Calculated properties

* tetragonal Cu2InBS4 (I-4): r2SCAN meta-GGA shear modulus 39.0 GPa, Young's modulus 103 GPa, Poisson's ratio ν 0.31, mass per unit volume 4.53 g cm⁻³, bulk modulus 91.9 GPa, A_U 0.52
* rhombohedral CdLa2SiO6 (R-3), with the lattice vectors of MgLa2SiO6: SCAN0 computed band gap 7.25 eV
* hexagonal sodium iodate (NaIO3) (P63): r2SCAN meta-GGA electron DOS effective mass 2.3 m₀, effective DOS N_c (T = 300 K) 8.6e+19 cm⁻³, energy separation between the two lowest conduction bands 0.54 eV, hole effective mass 7.5 m₀, m_dh* 12 m₀, N_V (300 K) 1e+21 cm⁻³
* rhombohedral BaPb(BO3)2 (R-3): r2SCAN + spin-orbit coupling valence-band spin splitting 0.00 meV, valence-band spin-splitting strength α_v 0.00 eV Å, conduction-band spin splitting Δ_c 0.00 meV, conduction-band spin-splitting coefficient α 0.00 eV Å
* cubic MgRh6Ir (Fm-3m): r2SCAN meta-GGA ΔE_f -0.18 eV/atom
* barium hexafluorogermanate (11-20)/AlInP2(100) [zincblende (110)] stack: r2SCAN+rVV10 with HSE06 band edges valence band lineup (film measured from the substrate) -5.23 eV, conduction band lineup (film measured from the substrate) 1.14 eV
* orthorhombic CoPt5 (Amm2), nickel atom occupying a platinum lattice site (site 3 of 5), sublattice concentration 1/30: r2SCAN meta-GGA (remark: doubtful: it includes the strain energy of another functional's geometry) energy of substitution -0.29 eV
* orthorhombic strontium dioxide (SrO2) (Pnma), -0.8% (001) biaxial strain: r2SCAN meta-GGA V/N 17.4 Å³ per atom [measured: unstrained SrO2 (I4/mmm): volume 13.76 Å³/atom (diffraction)]
* orthorhombic MnCo4Al3 (Pmmm): r2SCAN meta-GGA (remark: metallic, and in good metals electrons carry most of the heat) bulk/shear modulus ratio 1.44, longitudinal elastic wave velocity (v_l) 7.02 km/s, transverse speed of sound 4.22 km/s, average sound speed v_avg 4.66 km/s, Debye temperature 615 K, glass limit of κ_lat 1.7 W m-1 K-1
* cubic MgNi4Ag (F-43m): r2SCAN meta-GGA mean-field transition temperature T_MF 286 K, Curie–Weiss temperature 286 K, total magnon bandwidth W_mag 561 meV
* hexagonal CsMo3S3 (P63/m), ruthenium atom occupying a molybdenum lattice site, sublattice concentration 1/12: DFT (PBEsol) energy of substitution 1.49 eV
* Au3In (Pmmn), at 9 GPa: PET-OMAD-S (machine-learned potential) lowest zone-center optical phonon frequency (negative if imaginary) 53.16 cm-1
* orthorhombic Y4CrOS6 (Pmn21): HSE06 hybrid DFT computed minimum vertical gap between the valence and conduction bands 2.17 eV
* stillwellite-type strontium borophosphate, calculated at 300 K: r2SCAN meta-GGA heat-carrier mean free path (median) 2.6 nm, v_median of heat-carrying phonons 2.9 km/s, median relaxation time of heat-carrying phonons 0.97 ps
* zinc orthosilicate-V (Imma), niobium atom occupying a silicon lattice site, sublattice concentration 1/4: rev-vdW-DF2+SOC (remark: doubtful: the moment doesn't fit the electron count, so bands are partly filled on this k-mesh) total magnetic moment per cell 0.777 μB, largest atomic spin magnetic moment 0.526 μB, max. abs. orbital moment on a single atom 0.046 μB
* tetragonal MgNiRh2B (P4/mmm): r2SCAN meta-GGA DOS(E_F) 0.41 per eV per atom
* monoclinic PbHgBr2I2 (C2/m): HSE06+D3(BJ) V/N 34.3 Å³ per atom
* orthorhombic NbGaSi (Cmcm): r2SCAN meta-GGA ΔE_f -0.48 eV/atom
* MnFe2B4 (Immm), j: 0.4, double counting: fixed, bands: r2scan, kelvin: 600: r2SCAN+DMFT at 600 K with J = 0.4 eV and a fixed double counting, paramagnetic computed paramagnetic-phase band gap from dynamical mean-field theory 0.0 eV, largest long-lived local moment along one axis in paramagnetic DMFT 0.58 μB, maximum DMFT instantaneous local moment √⟨m_z²⟩ 1.82 μB
* Sr5SnS6 (C2/m): r2SCAN+rVV10 ΔE_f -2.13 eV/atom
* Y2Pt3GaGe4 (P-4m2): r2SCAN meta-GGA mean atoms-in-molecules (AIM) basin volume for Y 15.6 Å³, mean atoms-in-molecules (AIM) basin volume for Pt 23.8 Å³, mean atoms-in-molecules (AIM) basin volume for Ga 14.9 Å³, mean atoms-in-molecules (AIM) basin volume for Ge 16.6 Å³
* tetragonal YCu9Sn2 (P4/mbm): r2SCAN meta-GGA mean atoms-in-molecules (AIM) basin volume for Y 15.3 Å³, mean atoms-in-molecules (AIM) basin volume for Cu 13.1 Å³, mean atoms-in-molecules (AIM) basin volume for Sn 20.1 Å³
* In–O glass (40 at.% In and 60 at.% O), titanium atom occupying an indium site, mean across sites: HSE06 hybrid DFT (remark: this method missed its lab check; a learned potential made the glass; only 1 of 6 sites gave a value) vertical (Franck–Condon) 0 → +1 transition level above the VBM 1.86 eV, vertical transition level (0 → +1), depth below the conduction band minimum 0.23 eV
* tetragonal dititanium carbide (Ti2C) (I41/amd), antimony atom occupying a titanium lattice site, sublattice concentration 1/16: HSE06 hybrid DFT (remark: doubtful: it includes the strain energy of another functional's geometry) energy of substitution 3.49 eV
* orthorhombic BaSn2Bi (Cmcm): r2SCAN+rVV10 volume-specific absorption cross-section σ_abs/V of a small sphere in H₂O (400–700 nm) 13 μm²/μm³, volume-specific absorption cross-section σ_abs/V of a small sphere in H₂O (700–1350 nm) 4.7 μm²/μm³
* monoclinic Sc4GeAs2Se (P2/m): r2SCAN meta-GGA DOS(E_F) 0.15 per eV per atom
* triclinic AgZn3InTe5 (P1): r2SCAN meta-GGA computed band gap 1.18 eV
* tetragonal Ga2Se5 (I4/m): HSE06 hybrid DFT computed minimum vertical gap between the valence and conduction bands 2.35 eV, computed band gap in the presence of spin-orbit coupling 2.26 eV
* Hf3TaC (Pm-3m): LDA+SOC lowest zone-center optical phonon frequency (negative if imaginary) 108.0 cm-1
* rhombohedral CdB2SiO6 (R-3): r2SCAN meta-GGA (remark: without LO-TO splitting) highest-frequency Γ mode without LO–TO splitting 1263 cm-1
* tetragonal ZrTi2CuGa2 (I4/mmm): r2SCAN meta-GGA lowest zone-center optical phonon frequency (negative if imaginary) 86.73 cm-1
* rhombohedral YMg3Zn8 (R3m): r2SCAN meta-GGA V/N 16.9 Å³ per atom